Computed values

We ran DFT-PBEsol on RuIr3 (space group Pmmm, #47) and found that its frequency of the lowest Γ-point optical mode (negative values denote imaginary frequencies) is 135.9 1/cm, its isotropically averaged linear thermal expansion coefficient (TEC) at 300 K is 6.214 ppm/K, its average Grüneisen parameter at 300 K is 2.444, its heat capacity C_p at 300 K is 98.68 J/(mol K) and its third-law entropy at 298.15 K is 133.76 J/(mol K). When NbIrAl2 (space group P4/mmm, #123) is calculated with PET-OMAD-S (machine-learned potential), the frequency of the lowest Γ-point optical mode (negative values denote imaginary frequencies) is 127.7 1/cm, the isotropically averaged linear thermal expansion coefficient (TEC) at 300 K is 8.507 ppm/K, the average Grüneisen parameter at 300 K is 1.813, the heat capacity C_p at 300 K is 90.72 J/(mol K) and the third-law entropy at 298.15 K is 108.40 J/(mol K). When CaLaAuCu (space group F-43m, #216) is calculated with PET-OMAD-S (machine-learned potential), the frequency of the lowest Γ-point optical mode (negative values denote imaginary frequencies) is 63.71 1/cm, the isotropically averaged linear thermal expansion coefficient (TEC) at 300 K is 14.45 ppm/K, the average Grüneisen parameter at 300 K is 1.472, the heat capacity C_p at 300 K is 99.56 J/(mol K) and the third-law entropy at 298.15 K is 189.24 J/(mol K). When CsSbO2 (space group C2/c, #15) is calculated with DFT-PBEsol, the frequency of the lowest Γ-point optical mode (negative values denote imaginary frequencies) is 38.38 1/cm, the isotropically averaged linear thermal expansion coefficient (TEC) at 300 K is 31.88 ppm/K, the average Grüneisen parameter at 300 K is 1.187, the heat capacity C_p at 300 K is 88.48 J/(mol K) and the third-law entropy at 298.15 K is 134.92 J/(mol K). We ran DFT-PBEsol on NiCu2Sn (space group P4/mmm, #123) and found that its frequency of the lowest Γ-point optical mode (negative values denote imaginary frequencies) is 124.9 1/cm, its isotropically averaged linear thermal expansion coefficient (TEC) at 300 K is 16.12 ppm/K, its average Grüneisen parameter at 300 K is 2.426, its heat capacity C_p at 300 K is 100.08 J/(mol K) and its third-law entropy at 298.15 K is 144.76 J/(mol K). We ran PET-OMAD-S (machine-learned potential) on WSi (space group P4/nmm, #129) and found that its frequency of the lowest Γ-point optical mode (negative values denote imaginary frequencies) is 161.7 1/cm, its isotropically averaged linear thermal expansion coefficient (TEC) at 300 K is 6.744 ppm/K, its CTE perpendicular to c at 300 K is 7.031 ppm/K, its c-axis coefficient of thermal expansion (CTE) at 300 K is 6.170 ppm/K, its average Grüneisen parameter at 300 K is 1.778 and its heat capacity C_p at 300 K is 44.80 J/(mol K). We ran DFT-PBEsol on gray As (space group R-3m) and found that its frequency of the lowest Γ-point optical mode (negative values denote imaginary frequencies) is 157.8 1/cm, its isotropically averaged linear thermal expansion coefficient (TEC) at 300 K is 11.37 ppm/K, its CTE perpendicular to c at 300 K is 5.986 ppm/K, its c-axis coefficient of thermal expansion (CTE) at 300 K is 22.13 ppm/K, its average Grüneisen parameter at 300 K is 0.951 and its heat capacity C_p at 300 K is 24.01 J/(mol K). When As (R-3m) is measured, the linear thermal expansion coefficient is 15.5 10⁻⁶/K (300 K), the linear thermal expansion coefficient is 1.2 10⁻⁶/K (in the basal plane, 298 K), the linear thermal expansion coefficient is 44.3 10⁻⁶/K (powder, along c, 301 to 473 K, X-ray diffraction), the Grüneisen parameter is 1.44 (298 K) and the heat capacity is 24.7 J/(mol K) (stable grey form, rhombohedral). When MgTaCu2 (space group Fm-3m, #225) is calculated with DFT-r2SCAN, the frequency of the lowest Γ-point optical mode (negative values denote imaginary frequencies) is 138.6 1/cm, the isotropically averaged linear thermal expansion coefficient (TEC) at 300 K is 10.52 ppm/K, the average Grüneisen parameter at 300 K is 1.678, the heat capacity C_p at 300 K is 96.08 J/(mol K) and the third-law entropy at 298.15 K is 136.08 J/(mol K).